r2SCAN gives Li4Hg2O3 (C2/m) a modulus of rigidity of 17 GPa and a modulus of elasticity in tension of 46 GPa.
PBEsol predicts that ZrTi2Pt3Si3 (P3m1) (+2% biaxial strain in (0001), no Poisson relaxation) has a strain energy per atom of 16.72 meV per atom and a mean in-plane stress σ∥ (positive = tensile) of 7.393 GPa.
r2SCAN gives alpha-silver metavanadate (C2/c) a phonon free energy at 50 K of 62 meV per atom, a phonon free energy at 100 K of 58 meV per atom, a phonon free energy at 200 K of 42 meV per atom, a phonon free energy at 298 K of 18 meV per atom, a phonon free energy at 600 K of -91 meV per atom and a phonon free energy at 1000 K of -292 meV per atom.
r2SCAN predicts that Ti3Cu4Si6 (I4/mmm) has an E_form of -0.40 eV per atom.
r2SCAN gives PdCu2Al3 (P4/mmm) (-0.8% biaxial strain in the (001) plane) a V/N of 13.3 Å³ per atom.
r2SCAN+rVV10 predicts that RbPbPS4 (P2_12_12_1) has a V/N of 26.5 Å³ per atom. As measured, it has a volume of 26.44 Å³/atom (153 K, diffraction).
r2SCAN with HSE06 band edges predicts that interstitial H in Mg3ZnO4 (P4/mmm) (remark: further charges may be stable) has a (1+/1−) thermodynamic transition level above the valence band edge of 3.77 eV and a (1+/1−) thermodynamic transition level below the conduction band edge of 0.76 eV.
r2SCAN gives a dilute Si impurity in beta-V3S (remark: it replaces S) an E_sol at the solubility limit of 0.07 eV and a solute-induced volume change of 3.3 Å³ per solute atom.
r2SCAN+rVV10 gives RbPSeS2 (Immm) a valence-band separation Ev1 − Ev2 of 0.00 eV.
r2SCAN predicts that Mg2SnSiN4 (I-42m) has a crystallographic density Dx of 4.33 g/cm^3, an E_hull (compound itself excluded from the hull) of 74 meV per atom and an E_coh per atom of 4.67 eV per atom.
mBEEF gives Ni2BiSbO8 (Immm) (on the lattice of Fe2BiSbO8) a magnetic moment per atom of 0.00 Bohr magnetons per atom.
r2SCAN gives Y2RuGa8 (P4/mmm) a bare Drude plasma energy of 4.75 eV, a lowest unscreened intraband plasma energy over electric-field directions of 3.81 eV, a first (lowest) plasmon energy of 14.55 eV, a plasmonic quality factor −ε1/ε2 at 633 nm of 0.17, an opaque-surface solar absorptance α_sol of 36 % and a visible light transmittance of a 10 nm film of 16 %.
r2SCAN+rVV10 predicts that Y2TaTe5 (P-1) has a crystallographic density Dx of 6.34 g/cm^3, an E_hull (compound itself excluded from the hull) of 64 meV per atom, an E_coh per atom of 4.84 eV per atom and a density of states at the Fermi level of 0.36 per eV per atom.
r2SCAN+rVV10 shifted to the HSE06 gap predicts that Bi2InS4I (C2/m) has a calculated absorption onset relative to the band gap of 0.34 eV, a direct absorption onset at α = 10 μm⁻¹ of 2.90 eV, an α_dir(589 nm) of 0.00 per μm and an ideal PCE at 0.5 μm absorber thickness (direct transitions only) of 13.6 %.
r2SCAN+rVV10 with HSE06 band edges gives Sr_{Mg} in Sr2MgSb2 (Cmc2_1) (at the chemical potential limit most favorable to the defect) a formation energy E_f of the defect with charge 0 for a Fermi level at the top of the valence band of 0.84 eV.
r2SCAN+rVV10 predicts that Fm-3m LaH2(110) on Cmmm Nb5B6(010) has an ideal work of separation (W_sep) of 2.25 J m-2, a minimum distance across the interface d_min of 1.94 angstrom and a work function of LaH2 minus that of Nb5B6 of -2.43 eV.
rev-vdW-DF2 predicts that cobalt monoboride (Pnma) (+0.8% equibiaxial strain in (001)) has a V/N of 7.7 Å³ per atom. In experiments on unstrained CoB (Pnma), the volume is 7.86 Å³/atom (diffraction).
PBEsol gives IrAsS (Pmn2_1) an electron effective mass m* of 0.55 m₀.
r2SCAN gives MoB2O6 (Cm) a bulk modulus B of 22 GPa.
r2SCAN+rVV10 predicts that 1T-HfTe2 (P-3m1) has a PDOS(EF) of hafnium 5d orbitals per eV per atom of Hf of 0.21, a PDOS(EF) of tellurium 5s orbitals per eV per atom of Te of 0.002 and a PDOS(EF) of tellurium 5p orbitals per eV per atom of Te of 0.072.
r2SCAN gives Ti5Ru6Sb (Immm) a ρλ figure of merit along the worst transport axis of 39.2 ×10⁻¹⁶ Ω m².
r2SCAN+rVV10 predicts that Sn(100) on WB(110) (α-MoB structure) has a separation work of 1.63 J m-2, a work of adhesion Wad (at most 2γ_metal) of 1.19 J m-2, a Young contact angle θY of 0 deg and an equilibrium interface separation deq of 2.14 angstrom.
r2SCAN+rVV10 predicts that BaMg2BiSb (P3m1) has an E above hull of 2 meV per atom, an E_coh per atom of 3.11 eV per atom, a crystallographic density Dx of 5.21 g/cm^3 and a formation energy E_f calculated with spin–orbit coupling (SOC) of -0.861 eV per atom.
r2SCAN gives Pd8Pt2Bi (C2/m) a volume-normalised absorption cross-section of a small spherical particle in water over 400–700 nm of 16 μm²/μm³ and a volume-normalised absorption cross-section of a small spherical particle in water over 700–1350 nm of 3.1 μm²/μm³.